Simulation summary

With optB88-vdW, we obtain for TaRh₂Ru intermetallic [P4/mmm] a heat of formation of -0.47 eV per atom. Calculations on scandium iridium boride (Sc₆Ir₂B) [P4/mmm] with r2SCAN yield a heat of formation of -0.67 eV per atom. Calculations on TaW₇ intermetallic [P4/mmm] with RPA@r2SCAN yield a heat of formation of -0.05 eV per atom. With r2SCAN, we obtain for B2 PdSc a heat of formation of -0.91 eV per atom. As measured, PdSc (Pm-3m) has a formation enthalpy of -178 kJ/mol (by direct synthesis calorimetry). Calculations on Hf₅W₄ intermetallic [I4/mmm] with PBEsol yield a heat of formation of 0.07 eV per atom. Calculations on lead indium neptunium chloride (Pb₂InNpCl₈) [P2/m] with r2SCAN+rVV10 yield a heat of formation of -1.64 eV per atom. Calculations on CoSi [Pnma] with HSE06 yield a heat of formation of -0.31 eV per atom. Measurements on CoSi (P213) find a formation enthalpy of -100.42 kJ/mol. Calculations on In2GaAl2As5 [C2] with r2SCAN+rVV10 (remark: doubtful: it includes the strain energy of another functional's geometry) yield a heat of formation of -0.47 eV per atom. With rVV10, we obtain for ordered ZrS₀.₅SeTe₀.₅ [P3m1] a heat of formation of -1.29 eV per atom. Calculations on MgAl10O16 [Cm] with r2SCAN yield a heat of formation of -3.22 eV per atom. Calculations on actinium tin sulfide (Ac₂SnS₅) [Pbam] with r2SCAN yield a heat of formation of -1.80 eV per atom. Calculations on Hf6Nb2CrIn3 [Cmmm] with MACE-MPA-0 (machine-learned potential) yield a heat of formation of -0.09 eV per atom. Calculations on ordered ScSb₀.₅As₀.₂₅P₀.₂₅ [P-3m1] with BEEF-vdW yield a heat of formation of -1.15 eV per atom. With WC, we obtain for In4N3P [Cc] (remark: doubtful: it includes the strain energy of another functional's geometry) a heat of formation of -0.07 eV per atom. With r2SCAN+rVV10, we obtain for K2SrCdI6 [R3] a heat of formation of -1.42 eV per atom. Calculations on gold titanium tantalum oxide (Au₃TiTa₃O₁₁) [R-3c] with r2SCAN yield a heat of formation of -2.27 eV per atom. Calculations on perovskite KNiF3 [Pm-3m] with vdW-DF2 yield a heat of formation of -2.55 eV per atom. With r2SCAN+U, we obtain for magnesium aluminum titanium oxide (MgAl₂TiO₆) [R3] a heat of formation of -3.29 eV per atom. Calculations on CrFeCoRu intermetallic [Pmm2] (periodic 2/2 multilayer) with PBEsol (remark: doubtful) yield a heat of formation of 0.06 eV per atom. Calculations on lutetium ruthenium boride (LuRu₃B₂) [P6/mmm] with r2SCAN+SOC yield a heat of formation of -0.51 eV per atom. Calculations on rubidium sodium titanium telluride (Rb₂Na₂TiTe₄) [C222] with HSE06 yield a heat of formation of -1.04 eV per atom. With r2SCAN, we obtain for Ti2NiIr2AgAl2 [P-4m2] a heat of formation of -0.69 eV per atom. With r2SCAN+U, we obtain for lithium tungsten oxide (Li₇W₅O₁₆) [P1] a heat of formation of -2.20 eV per atom. Calculations on ordered Co₃Ge₀.₅Si₀.₅ [P4/mmm] with r2SCAN yield a heat of formation of -0.11 eV per atom. Calculations on gadolinium rhodium iodide (GdRhI) [P-3m1] with r2SCAN+rVV10 yield a heat of formation of -1.12 eV per atom. With PET-OMat-S (machine-learned potential), we obtain for V₃TiC₂N₂ [P-6m2] a heat of formation of -0.78 eV per atom. Calculations on ordered TiGe₀.₅Si₀.₅ [Pmma] with PBEsol yield a heat of formation of -0.44 eV per atom. Calculations on magnesium iron phosphide (Mg₂Fe₃P) [R-3m] with r2SCAN yield a heat of formation of -0.16 eV per atom. With r2SCAN, we obtain for ordered Ba₀.₂₅Sr₀.₇₅SnO₃ [P4/mmm] a heat of formation of -2.45 eV per atom. With r2SCAN+U+rVV10, we obtain for CuNi2O3 [C2/m] a heat of formation of -1.08 eV per atom. With r2SCAN, we obtain for yttrium zinc telluride (Y₂Zn₂Te) [P-6m2] a heat of formation of -0.90 eV per atom. With optB88-vdW, we obtain for U2Ti [P6/mmm] (remark: doubtful: it includes the strain energy of another functional's geometry) a heat of formation of -0.07 eV per atom.